DFT results

Ir1 Ta3 Zr2 (R-3m) by MACE-MPA-0 (machine-learned potential) -> B_0 158 GPa
F3 Mo1 (R32) by r2SCAN+U -> B_0 31 GPa
PuS (Pm-3m) by SevenNet-0 (machine-learned potential) -> B_0 94 GPa [experimental value: PuS (Fm-3m): bulk modulus = 119 GPa]
NaCl-type ThS by r²SCAN -> B_0 124 GPa [experimental value: bulk modulus = 145 GPa (high-pressure X-ray diffraction)]
Cd2 S3 Se3 Zn4 (P3m1) by Stillinger-Weber (force field) -> B_0 72 GPa
As1 B1 Ba1 S4 (C2/m) by GGA-PBEsol -> B_0 25 GPa
Ag2 Ti1 (P6/mmm) by r²SCAN -> B_0 122 GPa
Al1 Ir2 La1 Zr1 (I-4m2) by r²SCAN -> B_0 135 GPa
Bi3 Pd1 Zr5 (P63/mcm) by r²SCAN -> B_0 112 GPa
Au1 Nb1 S3 (Cmcm) by r²SCAN -> B_0 97 GPa
Al6 Be2 O11 (P-1) by r²SCAN -> B_0 228 GPa
Ga2 Mg1 Rh1 (P21/c) by r²SCAN -> B_0 105 GPa